- Rb2CdCl4 (space group I4/mmm): r2SCAN+rVV10 shifted to the HSE06 gap n_∞ 1.66, electronic dielectric constant 2.76, real refractive index (589 nm) 1.69, optical anisotropy Δn in the long-wavelength limit 0.003, refractive-index anisotropy at 589 nm 0.003, Abbe number V_d 39
- rhombohedral yttrium rhodium silicide Y4Rh9Si5 (space group R-3m, rhombohedral): r²SCAN Rh–Si nearest-neighbor distance 2.39 Å, Y–Rh nearest-neighbor distance 3.01 Å, Y–Si nearest-neighbor distance 3.18 Å
- monoclinic intermetallic MgIn2 (space group P2/m, monoclinic): r²SCAN bare plasma frequency ω_pl 8.37 eV, rms Fermi velocity ⟨v_F²⟩^(1/2) 12.9 ×10⁵ m/s, product of resistivity and mean free path 9.55 ×10⁻¹⁶ Ω m², min. plasma freq. 8.17 eV, maximum plasma energy ħω_p 8.48 eV, ρλ product along the best axis 9.31 ×10⁻¹⁶ Ω m²
- rhombohedral intermetallic Sr3Pt7Ag2 (space group R-3m, rhombohedral): r²SCAN reflectance at 450 nm 53 %, reflectance at 550 nm 60 %, reflectance at 633 nm 63 %, reflectance at 650 nm 64 %
- crystalline Ta3Mo/a-HfO2 stack, interfacial oxygen 4.5 nm⁻²: r²SCAN (remark: a learned potential made the glass) Φ_m of the separated electrode 5.102 eV, unrelaxed W_sep 3.404 J/m²
- orthorhombic samarium tungsten oxide Sm3WO7 (space group C2221, orthorhombic): r²SCAN (remark: 4f moments left out; the magnetic order is undecided) largest local moment 0.41 μ_B, J_s 0.08 T
- rhombohedral nickel fluoride NiF3(10-11) slab (space group R-3, rhombohedral), outermost layer half a plane of Ni, subsurface F: r2SCAN+U (remark: The electron affinity lies outside the usual range, so it may be wrong) offset of occupied surface levels above the VB edge 0.68 eV, average surface stress (f_xx + f_yy)/2 (positive in tension) 0.0 N/m
- hexagonal molybdenum nitride MoN (space group P63/mmc, hexagonal), at 300 K: r²SCAN frequency below which phonons contribute 50% of κ_L 148 cm⁻¹, frequency below which phonons contribute 90% of κ_L 241 cm⁻¹
- orthorhombic intermetallic Ba3Zn9Al2 (space group Immm, orthorhombic): r²SCAN C11 80.6 GPa, C12 35.8 GPa, C13 29.6 GPa, C22 67.4 GPa, C23 34.4 GPa, C33 35.3 GPa
- tetragonal rutile SnO2: LDA orientation-averaged shear modulus G 92.8 GPa, polycrystalline Young's modulus E 242 GPa, orientation-averaged Poisson's ratio 0.306, elastic stiffness c11 248 GPa, elastic stiffness c12 179 GPa, elastic stiffness c13 156 GPa; vs observed: shear modulus 101.8 GPa (single crystal, average of measured elastic constants), Young's modulus 263 GPa (298 K), Poisson's ratio 0.291 (polycrystal, 293 K), C11 261.7 GPa (cassiterite (rutile structure), 298 K), C12 177.2 GPa (single crystal), C13 156 GPa (single crystal, ultrasonic pulse superposition)
- tetragonal Cd2GeSiP4 (space group I-4, tetragonal), at 3 GPa: HSE calculated bandgap energy 2.00 eV
- tetragonal intermetallic Mg4SrEr (space group I-4m2, tetragonal): r²SCAN net magnetic moment μ 0.48 μ_B/atom
- monoclinic intermetallic Ba2Ga2Sn (space group C2/m, monoclinic): r²SCAN electric field gradient V_zz at Sn -12.7 ×10²¹ V/m²
- cubic intermetallic NiIn4 (space group Im-3m, cubic): HSE (remark: without LO-TO splitting) highest-frequency Γ mode without LO–TO splitting 210 cm⁻¹
- orthorhombic zirconium nickel silicide ZrNiSi3 (space group Cmmm, orthorhombic), at 6 GPa: GGA-PBEsol N(E) within ~0.2 eV of E_F 0.208 states/eV per atom
- tetragonal MoO5P (space group P4/n, tetragonal): r2SCAN+U+rVV10 opposite-spin valence band edge below the VBM 1.59 eV, opposite-spin conduction band edge above the CBM 0.57 eV
- cubic intermetallic TiRuPtZn (space group F-43m, cubic): r²SCAN ε_2 at 3 eV excluding the intraband (Drude) term 32, ε_2 at 5 eV excluding the intraband (Drude) term 9.4
- tetragonal intermetallic MgYSn2 (space group P4/mmm, tetragonal): r²SCAN formation energy per atom -0.52 eV per atom
- Ta3Zn2Al10 (space group C2/m): r²SCAN formation energy per atom -0.14 eV per atom
- pyrochlore Ta2Sn2O7: r²SCAN calculated bandgap energy 1.65 eV
- tetragonal Al2CuPdIr2Ti2 (space group P-4m2, tetragonal): r²SCAN occupation n_3d per Ti atom 2.8, barycentre of the filled part of the Ti 3d band referenced to the Fermi energy -2.73 eV, occupation n_5d per Ir atom 8.1, barycentre of the filled part of the Ir 5d band referenced to the Fermi energy -3.50 eV, occupation n_4d per Pd atom 9.2, barycentre of the filled part of the Pd 4d band referenced to the Fermi energy -4.18 eV
- In2NP (space group R3m): HSE03 N(E) within ~0.2 eV of E_F 0.081 states/eV per atom
- orthorhombic La2NBr2F (space group Ibam, orthorhombic): r²SCAN energy above the hull (EAH) 0.0 meV per atom, cohesive energy (E_coh) 5.45 eV per atom, mass density 5.84 g/cm³
- Fm-3m ZrO2(111) on top of P-3m1 HfS2(0001): r2SCAN+rVV10 work of separation 0.431 J/m², shortest interatomic distance across the interface 3.28 Å, interface dipole Δ 0.594 eV